Calculated properties

r²SCAN+rVV10 with HSE06 band edges predicts that a B vacancy defect (Vac(B)) in C2H9BKN [#14] (in equilibrium with the phases into which the crystal would decompose) has a formation energy at the VBM for charge state +1 of -1.49 eV, a formation energy at the VBM for charge state 0 of 1.38 eV and a formation energy at the VBM for charge state -1 of 5.22 eV. PBEsol predicts that In5AlAs2P4 [#1] (+0.5% biaxial strain in the (010) plane) has a mean atomic volume of 25.4 Å3/atom. r²SCAN gives Li3Dy2HoSe6 [#12] an electron effective mass along the b axis of 0.40 m₀, an electron effective mass along a of 0.41 m₀ and a conduction-band effective mass normal to the (001) plane of 0.54 m₀. LDA gives In3Se2S [#156] (at 3 GPa) a mean atomic volume of 25.5 Å3/atom. r²SCAN gives Sc2Zr4Sn3N3 [#15] a ρλ figure of merit along the worst transport axis of 27.0 ×10⁻¹⁶ Ω m². r²SCAN shifted to the HSE06 gap predicts that Al3CrS6 [R3] has an absorption threshold for vertical transitions at α = 1 μm⁻¹ of 3.05 eV, a theoretical offset of the absorption onset above the band gap of 0.13 eV, an absorption threshold for vertical transitions at α = 10 μm⁻¹ of 3.24 eV, a direct optical absorption coefficient α at λ = 589 nm of 0.00 per μm and a photovoltaic efficiency limit of a 0.5 μm film from direct optical transitions of 4.0 %. revTPSS predicts that Sr2LiPd4Sb3 [#115] (remark: doubtful: it includes the strain energy of another functional's geometry) has an E_form of -0.77 eV/atom. r²SCAN gives Sr2Au7Sb [#115] a bare conduction-electron plasma energy Ep of 4.33 eV, a minimum unscreened plasma energy over polarizations of 3.10 eV, a plasmonic quality factor −ε1/ε2 at 633 nm of 0.52, a total solar absorptance of an opaque surface of 38 %, a daylight transmittance of a 10 nm film of 37 % and a width of the hyperbolic region of 0.00 eV. r²SCAN+rVV10 predicts that Fm-3m SrF2(110) on R3c BiFeO3(11-20) has a work of separation W_sep of 0.938 J m⁻², a shortest distance across the interface of 2.31 angstrom and an interface dipole (ID) of -1.18 eV. r²SCAN+U predicts that AgNiAuO4 [#74] (at 300 K) has a frequency ω at which the normalized cumulative κL reaches 50% of 41 cm⁻¹ and a frequency ω at which the normalized cumulative κL reaches 90% of 184 cm⁻¹. r²SCAN gives RaB12H12 [P31c] an electron effective mass mn* (density of states) of 0.58 m₀, an effective conduction band density of states (300 K) of 1.1e+19 cm^-3, an E_CB2 − E_CB1 of 0.54 eV, a hole mass of 15 m₀, a hole density-of-states effective mass of 20 m₀ and an effective density of states for holes at room temperature of 2.2e+21 cm^-3. r²SCAN predicts that Ag4Au3Ga2 [#12] has an electric field gradient Vzz at Ga of 1.45 ×10²¹ V/m², an asymmetry parameter of the electric field gradient at Ga of 0.32, a Ga quadrupolar coupling magnitude of 6.01 MHz and a maximum gallium nuclear quadrupole resonance (NQR) frequency of 3.06 MHz. r²SCAN predicts that a (211)-oriented Ti4Mn3Fe surface [#229] has a work function Φ of 3.33 eV. r²SCAN gives ScAuZn4 [P6/mmm] a PDOS(EF) of scandium 3d orbitals per eV per atom of Sc of 0.70, a PDOS(EF) of gold 5d orbitals per eV per atom of Au of 0.072 and a PDOS(EF) of zinc 3d orbitals per eV per atom of Zn of 0.006. BEEF-vdW predicts that MoCu2 [#191] has a theoretical bandgap of 0.00 eV. G0W0@HSE06 predicts that bismuth selenoiodide [#62] (on the r2SCAN+rVV10 structure) has a theoretical direct gap Eg^dir of 2.48 eV. Measurements on BiSeI (Pnma) find a smallest direct gap of 1.39 eV (film, room-temperature photoluminescence peak). r²SCAN+rVV10 predicts that C10H12O4S [#4] has a mean atomic volume of 9.4 Å3/atom. r²SCAN gives BaMgNiGa2 [#123] an E_form of -0.31 eV/atom. r²SCAN gives a defect pair of substitutional In on the Ga site and substitutional Ca on the Ga site (In(Ga)–Ca(Ga)) in gallium nitride a pairing energy (> 0 is attractive) for Ca(Ga)^0 + In(Ga)^0 → (Ca(Ga)-In(Ga))^0 of -0.03 eV and a pairing energy (> 0 is attractive) for Ca(Ga)^- + In(Ga)^0 → (Ca(Ga)-In(Ga))^- of -0.05 eV. r²SCAN gives CuAgIn2 [#38] an E_form of 0.03 eV/atom. r²SCAN gives amorphous Zr67Ti33 (at.%) (remark: a learned potential made the glass; some cells are partly ordered) a volumetric mass density of 5.99 g cm⁻³. r²SCAN + spin-orbit coupling predicts that CoRhPd [Cmcm] has an orbital magnetic moment of cobalt with spins along the b axis of 0.084 Bohr magnetons and an orbital magnetic moment of palladium with spins along the b axis of 0.030 Bohr magnetons. r²SCAN+rVV10 predicts that a (100)-oriented Y2SnTe4 surface [#12] (terminated by a half layer of Sn, with Te beneath, from the bulk band edges) has an E_vac − E_CBM of 3.97 eV. GW (G0W0@r²SCAN) gives SrMoON2 [#1] a theoretical bandgap of 1.84 eV. r²SCAN gives HfP2S6 [P42/m] (remark: without LO-TO splitting) a highest phonon wavenumber at q = 0 (without LO–TO splitting) of 634 cm⁻¹. PBE+D3 predicts that TiAu2 [I4/mmm] has a mean atomic volume of 16.5 Å3/atom. As measured, it has a volume of 16.74 Å³/atom (diffraction). r²SCAN predicts that La5RuIr2 [#8] has a bare conduction-electron plasma energy Ep of 2.49 eV, a minimum unscreened plasma energy over polarizations of 2.07 eV, a lowest bulk plasmon energy of 11.04 eV, a total solar absorptance of an opaque surface of 45 %, a daylight transmittance of a 10 nm film of 25 % and a width of the hyperbolic region of 0.00 eV. r²SCAN+rVV10 gives Fr2TaOCl5 [#107] a mean atomic volume of 30.1 Å3/atom. r²SCAN + spin-orbit coupling gives n-type conduction in In3AlO6 [#148] a Seebeck coefficient S at room temperature and doping concentration 1e+18 cm⁻³ of -315 μV K⁻¹, a Seebeck coefficient S at room temperature and doping concentration 1e+19 cm⁻³ of -137 μV K⁻¹ and a Seebeck coefficient S at room temperature and doping concentration 1e+20 cm⁻³ of -36 μV K⁻¹. HSE06 + spin-orbit coupling predicts that positive charge carriers (holes) in CuAu-ordered copper aluminum diselenide [#115] has a Seebeck coefficient S at room temperature and doping concentration 1e+18 cm⁻³ of 459 μV K⁻¹, a Seebeck coefficient S at room temperature and doping concentration 1e+19 cm⁻³ of 273 μV K⁻¹, a Seebeck coefficient S at room temperature and doping concentration 1e+20 cm⁻³ of 140 μV K⁻¹ and a Seebeck coefficient S at room temperature and doping concentration 1e+21 cm⁻³ of 51 μV K⁻¹. r²SCAN predicts that W2FePt [#123] has a mean Bader charge on tungsten atoms of 0.52 e, a mean Bader charge on iron atoms of 0.26 e and a mean Bader charge on platinum atoms of -1.30 e. r²SCAN predicts that CaSc4Pt5 [#123] has a bare conduction-electron plasma energy Ep of 5.82 eV, a minimum unscreened plasma energy over polarizations of 4.10 eV, a lowest bulk plasmon energy of 2.85 eV, a width of the transparent region above the plasmon frequency of 0.00 eV, a plasmonic quality factor −ε1/ε2 at 633 nm of 0.92 and a total solar absorptance of an opaque surface of 33 %.